Simulation summary

compound, symmetry, system, experiment, method, remark, net spin moment [μB/atom]
rhombohedral Pt₂NiCo₂, R3m, -, -, HSE12, -, 1.3
Sc2GeP, Cmcm, -, -, HSE, -, 0.0
rhombohedral Al₃Pd₄, R3̄, -, -, r²SCAN, -, 0.0
CsAgPuCl5, C2/c, -, -, r2SCAN+rVV10, -, 0.6
hexagonal MnHoO₃, P6₃cm, -, -, rev-vdW-DF2, in its own antiferromagnetic order; 4f moments left out, 0.0
hexagonal Ga₄MgLi₂, P6₃/mmc, -, -, r²SCAN, -, 0.0
tetragonal ReTaBaNaO₆, P4₂/mmc, -, -, HSE, -, 0.0
monoclinic PuRb₂Se₃, C2/m, -, -, r2SCAN+rVV10, -, 0.7
Co2Ni6Ir, C2/m, -, -, r²SCAN, -, 1.0
cubic In₈Pd₅, Pm3̄m, -, -, r²SCAN, -, 0.0
Dy-211 (CuDy₂BaO₅), -, -, -, HSE, in its own antiferromagnetic order; 4f moments left out, 0.0
wurtz-stannite FeCu₂SiS₄, -, parallel spins, -, GGA-PBEsol, -, 0.5
orthorhombic CrBa₂N₃, Cmce, -, -, r²SCAN, -, 0.0
Co2BiCu2In, P3m1, -, -, MS-B86bl, -, 0.4
trigonal PdAg₂Rb₃F₉, P3̄m1, -, -, r²SCAN, -, 0.0
rhombohedral Mn₂NiFeO₆, R3, fixed FeNiTi₂O₆ cell, -, SCAN, -, 1.2
orthorhombic MnMg₂Se₃, Imm2, at 4 GPa, -, LDA, -, 0.8
tetragonal Al₂CoFeMn₂, P4mm, -, -, PBEsol+SOC, -, 0.6
Ti5Fe4Rh, P4/mmm, -, -, optB88-vdW, -, 0.1
monoclinic RuY₅, C2/m, -, -, r²SCAN, -, 0.0
cubic Ir₂Sc₂O₇, Fd3̄m, -, -, r²SCAN, -, 0.2
triclinic MoCrK₂N₄, P1, -, -, r²SCAN, -, 0.0
tetragonal WCuRbTe₄, I4̄, -, -, r2SCAN+rVV10, -, 0.0
rhombohedral BiFe₂NaO₆, R3, -, -, LDA, -, 0.7
monoclinic CoLi₂Cl₄, P2/m, -, "CoLi2Cl4 (Cmmm): saturation moment per atom = 0.34 μB (powder, in a saturating field, 2.5 K, SQUID magnetisation at 70 kOe)", r2SCAN+U, -, 0.0
orthorhombic RePuB₂, Pnma, -, -, r²SCAN, -, 0.0
tetragonal BeCuP, P4/nmm, -, -, r²SCAN, -, 0.0
rhombohedral ReCaF₆, R3̄, -, -, optB88-vdW, -, 0.4
orthorhombic PuY₂CeO₈, Pmmm, -, -, r2SCAN+U, -, 0.0
TbSH, P4/nmm, -, -, WC, -, 2.0
monoclinic Cr₂La₂C₂N, C2/m, -, -, r²SCAN, -, 0.0
Mg2Cd3Se5, I-4m2, -, -, r²SCAN, -, 0.0